First-principles data

- MnV2O4 (Fd-3m): optB86b-vdW G_iso 42.1 GPa, E_iso 117 GPa, ν (polycrystalline) 0.387, elastic constant C11 226 GPa, elastic constant C12 147 GPa, elastic constant C13 147 GPa
- ThO2 (Fm-3m): r2SCANh G_iso 96.8 GPa, E_iso 251 GPa, ν (polycrystalline) 0.296, elastic constant C11 381 GPa, elastic constant C12 116 GPa, elastic constant C13 116 GPa [measured: shear modulus 100.6 GPa (polycrystal, 298 K, resonance), Young's modulus 248 GPa, Poisson's ratio 0.28 (fluorite, 298 K), C11 367 GPa (fluorite, single crystal), C12 106 GPa (fluorite, single crystal)]